DFT results

| crystal | space group | case | method | remark | result | measured |
|---|---|---|---|---|---|---|
| orthorhombic CaRhAl | Pbcm, no. 57 | - | r²SCAN | - | Drude plasma frequency 3.21 eV; rms band velocity at the Fermi level 3.74 ×10⁵ m/s; resistivity–mean free path product (ρλ) 20.7 ×10⁻¹⁶ Ω m²; ħω_p,min 2.06 eV; maximum plasma frequency 3.90 eV; ρλ along the most favorable axis 16.2 ×10⁻¹⁶ Ω m² | - |
| cubic Lu6Bi2O | Fm-3m, no. 225 | - | GGA-PBEsol | - | formation energy -0.8 eV/atom | - |
| Mg8Pd2Pt | C2/m | - | r²SCAN | - | resistivity × MFP, worst axis 16.7 ×10⁻¹⁶ Ω m² | - |
| Sr4Fe2WMoO12 | P-1 | - | r²SCAN+U and PBEsol+U | - | ε∞ 8.12; ε0 − ε∞ 28.2; index of refraction 2.85; double refraction 0.402; optical reflectivity at photon energies below Eg 0.231; high-frequency polarizability α∞ 41.8 Å³ per formula unit | - |
| monoclinic CsSbS2 | P21/c, no. 14 | - | MS2 | - | formation energy -0.8 eV/atom | - |
| orthorhombic SmYCo | Immm, no. 71 | +1% equibiaxial strain in (100), other strain components zero | GGA-PBEsol | doubtful | N(E) within ~0.2 eV of EF 3.676 states/eV per atom; spin polarization near the Fermi level 78.35 %; largest local magnetic moment (spin contribution) 5.548 μ_B; strain energy Es 0.890 meV/atom; average in-plane normal stress (+ tensile, − compressive) 0.738 GPa | - |
| C15 MgZn2 | - | - | r²SCAN | - | formation energy -0.2 eV/atom | MgZn2 (P63/mmc): formation enthalpy -32.7 kJ/mol (298 K, tin solution calorimetry) |
| hexagonal W10Ga2C9 | P-6m2, no. 187 | - | r²SCAN | - | volume 11 Å3/atom | - |
| monoclinic Ni2Pd7Sb | C2/m, no. 12 | - | r²SCAN | - | volume 15 Å3/atom | - |
| rhombohedral LaAgO2 | R-3m, no. 166 | - | r²SCAN | - | formation energy -2.4 eV/atom | - |
| stannite-type Cu2HgSnSe4 | - | +3% shear deformation between [001] and [110] | PET-MAD-S 1.6+D3(BJ) (machine-learned potential) | without LO-TO splitting | highest Γ-point phonon frequency 226 cm-1 | - |
| monoclinic Rb3Y2ScTe6 | C2/m, no. 12 | - | r²SCAN+rVV10 | - | calculated minimum direct band gap 1.96 eV; calculated electronic band gap Eg with SOC included 1.15 eV | - |
| La2Hf2O7 | Cmc21 | - | r²SCAN shifted to the HSE06 gap | - | refractive index in the long-wavelength limit 2.00; ε∞ 4.01; index of refraction n for 589 nm light 2.04; Δn(λ → ∞) 0.024; birefringence (λ = 589 nm) 0.026; Abbe number Vd 42 | - |
| rhombohedral Cs2SnTe3O12 | R-3m, no. 166 | - | r²SCAN | - | E_above_hull 0.0 meV/atom; cohesive energy per atom 3.99 eV/atom; volumetric mass density 5.89 g/cc; energy of formation including the spin-orbit interaction -1.444 eV/atom | - |
| monoclinic Mg5CrS6 | C2/m, no. 12 | - | r²SCAN | - | energy offset ΔE to the next same-spin valence band 1.15 eV | - |
| orthorhombic CsTlPb2Cl6 | Amm2, no. 38 | - | r²SCAN+rVV10 | - | ΔE(VB1–VB2) 1.17 eV | - |
| SnVSe4 | C2/m | - | r²SCAN+rVV10 | - | 5s-projected local density of states at the Fermi level per eV per tin atom 0.063; 5p-projected local density of states at the Fermi level per eV per tin atom 0.070; 3d-projected local density of states at the Fermi level per eV per vanadium atom 1.55; 4p-projected local density of states at the Fermi level per eV per selenium atom 0.42 | - |
| tetragonal Co2Pd2AsP | P4mm, no. 99 | - | r²SCAN | - | maximum phonon energy 54 meV | - |
| tetragonal CaMg4Zn2 | P42/mnm, no. 136 | - | r²SCAN | - | first-neighbor distance r(Mg–Zn) 2.78 Å; first-neighbor distance r(Ca–Zn) 3.31 Å | - |
| trigonal BaCaAu2Sn2 | P-3m1, no. 164 | - | r²SCAN | - | ε2 at 3 eV excluding the intraband (Drude) term 11; ε2 at 5 eV excluding the intraband (Drude) term 5.8 | - |
| R-3m PdCoO2(01-12)/Ibam silicon diselenide (010) junction | - | - | r²SCAN+rVV10 | this method failed a lab check: work of separation | W_sep 0.56 J/m^2 | - |
| tetragonal LiCuO | I4/mmm, no. 139 | N_O defect | HSE | - | E(0/-) - E_VBM 1.00 eV; E_CBM - E(0/-) 1.29 eV | - |
| tetragonal MgZr4Rh5 | P4/mmm, no. 123 | - | r²SCAN | - | ε2 at 0.5 eV excluding the intraband (Drude) term 61; ε2 at 0.75 eV excluding the intraband (Drude) term 46; ε2 at 1 eV excluding the intraband (Drude) term 30; ε2 at 1.25 eV excluding the intraband (Drude) term 22; ε2 at 1.5 eV excluding the intraband (Drude) term 17; ε2 at 2 eV excluding the intraband (Drude) term 12 | - |
| monoclinic Th4Sb2AsP | P2/m, no. 10 | - | r²SCAN+rVV10 | - | density of states at the Fermi level 0.41 per eV per atom | - |